ZnSnSb2 (I-42d, Z = 4, 295 K, powder XRD) by measurement -> unit cell volume 495.8 Å³
SrFeO3 (perovskite type, Pm-3m, Z = 1) by measurement -> unit cell volume 57.92 Å³